IrGe [Pnma]
functional: r2SCAN
volume at 300 K: 15.77 Å³/atom
density at 300 K: 13.95 g/cm³
static bulk modulus: 179 GPa
bulk modulus at 0 K: 176 GPa
bulk modulus at 300 K: 171 GPa
heat capacity at constant pressure at 300 K: 48.6 J/(mol K)
measured: volume = 15.37 Å³/atom (diffraction)

tetragonal UFe4Al8 [I4/mmm, No. 139]
functional: r2SCAN
volume at 300 K: 14.89 Å³/atom
density at 300 K: 5.81 g/cm³
static bulk modulus: 117 GPa
bulk modulus at 0 K: 114 GPa
bulk modulus at 300 K: 111 GPa
heat capacity at constant pressure at 300 K: 298 J/(mol K)
measured: density = 5.83 g/cm³ (ThMn12 type)

L12 Cu3Ag [Pm-3m]
functional: r2SCAN
volume at 300 K: 13.15 Å³/atom
density at 300 K: 9.42 g/cm³
static bulk modulus: 142 GPa
bulk modulus at 0 K: 139 GPa
bulk modulus at 300 K: 132 GPa
heat capacity at constant pressure at 300 K: 99.6 J/(mol K)

tetragonal MgIn2O4 [P4_122, No. 91]
functional: r2SCAN
volume at 300 K: 12.63 Å³/atom
density at 300 K: 5.97 g/cm³
static bulk modulus: 155 GPa
bulk modulus at 0 K: 151 GPa
bulk modulus at 300 K: 150 GPa
heat capacity at constant pressure at 300 K: 137.9 J/(mol K)

eta-carbide-type Ti4Cu2O
functional: r2SCAN
volume at 300 K: 13.33 Å³/atom
density at 300 K: 5.95 g/cm³
static bulk modulus: 166 GPa
bulk modulus at 0 K: 162 GPa
bulk modulus at 300 K: 160 GPa
heat capacity at constant pressure at 300 K: 158.9 J/(mol K)
measured: volume = 13.35 Å³/atom (diffraction)

cristobalite-like GeSe2 [I-42d, No. 122]
functional: r²SCAN+rVV10
volume at 300 K: 27.27 Å³/atom
density at 300 K: 4.68 g/cm³
static bulk modulus: 21 GPa
bulk modulus at 0 K: 20 GPa
bulk modulus at 300 K: 19 GPa
heat capacity at constant pressure at 300 K: 70.5 J/(mol K)
measured: GeSe2 (layered, α-GeS2 type, P21/c): density = 4.39 g/cm³; GeSe2 (phase not stated): heat capacity = 71.2 J/(mol K) (298.15 K)

Zr3AlC2 MAX phase [P63/mmc]
functional: r2SCAN
volume at 300 K: 16.15 Å³/atom
density at 300 K: 5.57 g/cm³
static bulk modulus: 149 GPa
bulk modulus at 0 K: 147 GPa
bulk modulus at 300 K: 145 GPa
heat capacity at constant pressure at 300 K: 123.6 J/(mol K)
measured: density = 5.77 g/cm³ (theoretical density from lattice parameters)

orthorhombic LaLuO3
functional: r2SCAN
volume at 300 K: 14.77 Å³/atom
density at 300 K: 8.14 g/cm³
static bulk modulus: 154 GPa
bulk modulus at 0 K: 151 GPa
bulk modulus at 300 K: 149 GPa
heat capacity at constant pressure at 300 K: 106.5 J/(mol K)